Calculations on a neutral vacancy on the Au sublattice (V_Au) (site 3 of 3) in Pd₃Au₂Al in C2/m (36-atom simulation cell) with HSE06 yield a density of states N(E) averaged over approximately EF ± 0.4 eV of 0.225 states/eV per atom. Calculations on PbSi₂Ge₂ in Cm with LDA yield a density of states N(E) averaged over approximately EF ± 0.2 eV of 0.083 states/eV per atom. With r2SCAN+rVV10, we obtain for CsCuUTe4 in P21/m a ⟨V_Bader⟩(Cs) of 38.0 Å³, a ⟨V_Bader⟩(Cu) of 15.3 Å³, a ⟨V_Bader⟩(U) of 21.9 Å³ and a ⟨V_Bader⟩(Te) of 39.4 Å³. With r2SCAN, we obtain for a (113)-oriented surface of Pt₇Ag₃ in Amm2 a surface energy of 1.58 J/m2. Calculations on Pt₄AgAu₄ in I4/mmm with r2SCAN yield a plasma frequency of 5.92 eV, a root mean square (RMS) electron velocity on the Fermi surface of 6.17 ×10⁵ m/s, an electrical resistivity times electron MFP of 9.43 ×10⁻¹⁶ Ω m², an ωp,min of 5.56 eV, a highest plasma frequency ωp in any direction of 6.60 eV and a resistivity–mean free path product along the best axis of 7.46 ×10⁻¹⁶ Ω m². With LC-ωPBE, we obtain for α-CoI2 in P-3m1 (on the r2SCAN+U+rVV10 structure) a calculated smallest direct band-gap energy Eg,dir of 7.57 eV. In experiments on Sc3In (P63/mmc), a = 6.421, c = 5.183 Å (diffraction). With revPBE, we obtain for hexagonal Sc₃In in P6₃/mmc an a-axis lattice constant of 6.476 Å and a cell parameter along the c axis of 5.265 Å. With r2SCAN+rVV10, we obtain for MgTe in Fm-3m a dNN(Mg–Te) of 2.96 Å. Calculations on n-type conduction in ZnBe₂Se₃ in Cc with r2SCAN with spin–orbit coupling yield a maximum PF/τ at 300 K of 7.9 ×10¹⁰ W/(m K² s), a maximum PF/τ at 600 K of 24 ×10¹⁰ W/(m K² s) and a maximum PF/τ at 900 K of 44 ×10¹⁰ W/(m K² s). With r2SCAN, we obtain for Ti3TaRu4 in I4/mmm a N(EF) of 0.30 per eV per atom. With r2SCAN, we obtain for In₆WO₁₂ in R-3 (ε_biax = -3% in the (0001) plane) a calculated VBM–CBM gap of 2.85 eV. With r2SCAN, we obtain for Y2AgZn2 in C2/m an Y 4d partial density of states at the Fermi level per eV per Y atom of 0.97, an Ag 4d partial density of states at the Fermi level per eV per Ag atom of 0.048 and a Zn 3d partial density of states at the Fermi level per eV per Zn atom of 0.010. With r2SCAN, we obtain for Sc₂MgNbC in P4/mmm an ε2^inter(0.5 eV) of 23, an ε2^inter(0.75 eV) of 28, an ε2^inter(1 eV) of 27, an ε2^inter(1.25 eV) of 23, an ε2^inter(1.5 eV) of 17 and an ε2^inter(2 eV) of 15. With r2SCAN, we obtain for SrHfBr₆ in C2/m an Eg (r2SCAN, no SOC) of 3.40 eV. With r2SCAN, we obtain for a (10-10)-oriented surface of La₂Zn₆Ge₃ in P-62m (Ge-terminated, with La beneath) an electron work function of 3.23 eV. Calculations on In₃GaBi in P2₁/m with r2SCAN+rVV10 yield a resistivity–mean free path product along the worst axis of 21.7 ×10⁻¹⁶ Ω m². With r2SCAN+rVV10, we obtain for KAgBiCl5 in C2/c a m* of holes at 12° from the normal to (100) of 1.9 m_e, a hole effective mass along b of 6.0 m_e and a valence-band hole effective mass at an angle of 12° to c of 16 m_e. With r2SCAN with HSE06 band edges, we obtain for N on O's site in Na4GeO4 in P-1 (site 2i at 0.35 0.85 0.93, in the growth that favours it most) a defect formation energy ΔHD,q (q = 0, EF = EV) of 1.83 eV and a defect formation energy ΔHD,q (q = -1, EF = EV) of 5.00 eV. With r2SCAN+U, we obtain for ZnMn₂SnO₆ in R3 (temp. 300 K) a frequency at which the normalised accumulated lattice thermal conductivity reaches 50% of 61 cm⁻¹ and a frequency at which the normalised accumulated lattice thermal conductivity reaches 90% of 141 cm⁻¹. With r2SCAN, we obtain for HgIn₂S₄ thiospinel an optical dielectric constant of 7.70, a vibrational part of the static dielectric constant of 10.3, a real part of the refractive index of 2.77, a birefringence of 0.000, a reflectivity below the band gap of 0.221 and an electronic part of the polarisability (αel) of 27.0 Å³ per formula unit. With r2SCAN shifted to the HSE06 gap, we obtain for Pb2HfO6 in P42/mnm a calculated onset–gap separation (E_onset − E_gap) of 0.63 eV, a photon energy at which the direct absorption coefficient reaches 10 μm⁻¹ of 3.57 eV, a direct contribution to the absorption coefficient at 589 nm of 0.00 per μm and an ideal PCE at 0.5 μm absorber thickness (direct transitions only) of 6.8 %. With SevenNet-l3i5 (machine-learned potential), we obtain for TiNiAl3 in P3m1 a lowest zone-centre optic mode frequency (negative when imaginary) of 115.8 cm⁻¹. With r2SCAN+rVV10, we obtain for Fm-3m Al(111) on Fm-3m K2SnCl6(110), fit 3 a closest atomic contact across the interface of 2.25 Å and an interface dipole potential step ΔV of -0.526 eV. With r2SCAN, we obtain for La₂Ga₃Sn₃ in Pmmm a plasma frequency of 5.40 eV, a root mean square (RMS) electron velocity on the Fermi surface of 7.92 ×10⁵ m/s, an electrical resistivity times electron MFP of 14.5 ×10⁻¹⁶ Ω m², an ωp,min of 4.41 eV, a highest plasma frequency ωp in any direction of 5.99 eV and a resistivity–mean free path product along the best axis of 12.4 ×10⁻¹⁶ Ω m². With r2SCAN, we obtain for GeVO₂ in R-3m a net spin moment of 0.00 μB/atom. With r2SCAN, we obtain for La₄Pt₃Si in Pmm2 a resistivity–mean free path product along the worst axis of 55.7 ×10⁻¹⁶ Ω m². With r2SCAN, we obtain for Y₃Fe₂Ru₄ in P-1 a volume of 17.4 Å3/atom. Calculations on A-site-ordered perovskite ErCu₃Fe₄O₁₂ with r2SCAN+U (remark: 4f levels left out) yield an E above hull of 56 meV per atom, a density of 6.45 g cm⁻³ and a total magnetization excluding 4f moments of 0.00 μB per formula unit. With r2SCAN with HSE06 band edges, we obtain for Ni on Al's site in PKU-5 (Al4B6O15) (site 3a at 0 0 0) a 0–0 transition energy for electron capture starting from charge state 0 of 5.27 eV, a dFC (electron capture, initial charge state 0) of 1.16 eV, a mean phonon energy Eph for capture of an electron by the 0 charge state of 106 meV, a Huang–Rhys factor (lower bound) for electron capture in the 0 charge state of 10.9, a classical barrier for nonradiative electron capture in the 0 charge state of 3.62 eV and an emission peak energy for radiative electron capture in charge state 0 of 4.11 eV. With r2SCAN, we obtain for Mn3TiSe6 in R3 (at 300 K) a cubic-to-harmonic force ratio in percent at classical thermal displacements of 23, a four-phonon percentage of the total scattering rate of heat-carrying phonons of 6 and a percentage of κ_lat carried by phonon coherences of 14. With r2SCAN with spin–orbit coupling, we obtain for CoNi₅ in C2/m a spin magnetisation of 0.99 T. With r2SCAN, we obtain for Cu(AsF6)F in Imma a pressure derivative of the band gap of -6.7 meV/GPa, a calculated band-gap deformation potential dE_g/d ln V of 0.07 eV, a calculated direct-gap volume deformation potential aV of 0.17 eV, a fractional change in magnetic moment per fractional change in volume of -0.02 and a bulk modulus under hydrostatic loading of 9.9 GPa.